DFT results

DFT (r2SCAN) run on rock-salt SiC finished: volume = 8 Å³/atom; vs experiment: SiC (27-layer polytype, R3m): volume 10.34 Å³/atom (diffraction)
DFT (r2SCAN) run on tetragonal FeRhSi2 (P4/mmm) finished: lowest optical phonon at the zone centre (negative if imaginary) = 113.1 cm⁻¹
DFT (r2SCAN) run on tetragonal AuZr15O32 (I-42m), (001) surface plane finished: surface energy = 1.4 J/m2
DFT (r2SCAN) run on orthorhombic BaAg2SnS4 (I222) finished: hole mass (along b) = 0.39 m_e, hole mass (along a) = 0.44 m_e, hole mass (along c) = 0.82 m_e
DFT (r2SCAN) run on orthorhombic ErCuS2 (Pnma) finished: shear modulus = 35.1 GPa, Young's modulus = 91.9 GPa, Poisson ratio = 0.31, density = 6.07 g/cm³, hydrostatic bulk modulus = 80.3 GPa, universal anisotropy index = 0.30; vs experiment: ErCuS2 (orthorhombic ErCuS2 type, P212121): density 6 g/cm³ (X-ray density)
r²SCAN+rVV10 run on Ag2HgGeTe2Se2 (C2) finished: shear modulus = 12.5 GPa, Young's modulus = 33.3 GPa, Poisson ratio = 0.33, density = 6.61 g/cm³, hydrostatic bulk modulus = 32.1 GPa, universal anisotropy index = 1.1
hybrid DFT (HSE06) run on tetragonal PdB2O4 (I-42d), S at the O position, crystallographic site 16e, x/a = 0.07, y/b = 0.66, z/c = 0.25 finished: transition level above valence band (+1/0) = 0.65 eV, transition level below conduction band (+1/0) = 2.27 eV
DFT (r2SCAN) run on SrPb3S4 (R-3m), -0.5% uniaxial strain along [1-100] finished: calculated band gap = 1.2 eV
r²SCAN+rVV10 run on C5H5BF4KNO (Pbcm) finished: density = 1.84 g/cm³
DFT (r2SCAN) run on orthorhombic Ba12InSi5 (Immm) finished: electrons outside the atoms per formula unit = 0.88
DFT (r2SCAN) run on hexagonal CsY2TlSe4 (P-6m2), uniaxial [0001] strain of +1% finished: lowest optical phonon at the zone centre (negative if imaginary) = 34.25 cm⁻¹, mean electronic relative permittivity = 5.913, long-wavelength refractive index (mean over directions) = 2.432, birefringence (extraordinary less ordinary index) = -0.068
DFT (r2SCAN) run on rhombohedral Co3BeSi2P2 (R-3m) finished: formation energy = -0.3 eV/atom
DFT (r2SCAN) run on double perovskite Ca2GaTaO6 finished: gap slope with pressure = 27.7 meV/GPa, calculated gap slope with log volume = -5.12 eV, calculated least direct gap slope with log volume = -5.03 eV, hydrostatic bulk modulus = 185 GPa
DFT (r2SCAN) run on hexagonal LuInO3 (P63cm) finished: static dielectric constant = 13
r²SCAN with HSE06 band edges run on tetragonal Ag2MgGeS4 (I-4), Ni at the Mg position (remark: further charges may be stable) finished: emission width at 300 K (electron capture at charge +1) = 0.26 eV
DFT-PBEsol run on cubic Cs2AgBiCl6 finished: bulk modulus = 30 GPa
DFT (r2SCAN) run on YNi8In3 (R3m) finished: plasma frequency = 3.28 eV, rms Fermi velocity = 2.68 ×10⁵ m/s, resistivity times mean free path = 12.9 ×10⁻¹⁶ Ω m², lowest plasma frequency = 2.80 eV, highest plasma frequency = 3.49 eV, resistivity times mean free path along best axis = 11.6 ×10⁻¹⁶ Ω m²
r²SCAN+rVV10 run on monoclinic BiAs3Se6 (P21/m) finished: calculated least direct gap with spin-orbit coupling = 0.74 eV
r²SCAN+rVV10 run on tetragonal Cu4HfTe4 (I-42m), (001) surface plane, Cu termination above 2 Te finished: tensile surface stress averaged over directions = 0.1 N/m
hybrid DFT (HSE06) run on trigonal NaMgSnCl6 (P-31c) finished: calculated least direct gap = 3.27 eV, calculated band gap with spin-orbit coupling = 0.83 eV
DFT (r2SCAN) run on orthorhombic LaVAs3 (Pbcm) finished: electrons per atom (filled shells, La 5d) = 2.1, electrons per atom (filled shells, La 4f) = 0.2, band centre from the Fermi level (filled shells, La 4f) = -1.92 eV, electrons per atom (filled shells, V 3d) = 3.9, band centre from the Fermi level (filled shells, V 3d) = -1.97 eV, electrons per atom (filled shells, As 4s) = 1.6
HSE06+SOC run on ZnAl2Te4 (I-4), electrons finished: Seebeck coefficient at 600 K (doping 1e+18 per cm³) = -558 μV/K, Seebeck coefficient at 600 K (doping 1e+19 per cm³) = -365 μV/K, Seebeck coefficient at 600 K (doping 1e+20 per cm³) = -199 μV/K, Seebeck coefficient at 600 K (doping 1e+21 per cm³) = -86 μV/K
DFT (r2SCAN) run on monoclinic Be2Si2AsP3 (C2) finished: largest longitudinal e = 0.22 C/m², largest longitudinal d = 1.2 pC/N, largest shear d = 2.0 pC/N, size of hydrostatic d = 0.3 pC/N, largest longitudinal g = 13.4 mV m/N, largest thickness coupling k2 = 0.3 %
r²SCAN+rVV10 run on monoclinic Y6As2PTe3 (C2/m) finished: elastic constant (C44) = 78.0 GPa, elastic constant (C55) = 43.0 GPa, elastic constant (C66) = 36.6 GPa, elastic constant (C15) = 18.8 GPa, elastic constant (C25) = -10.6 GPa, elastic constant (C35) = -8.0 GPa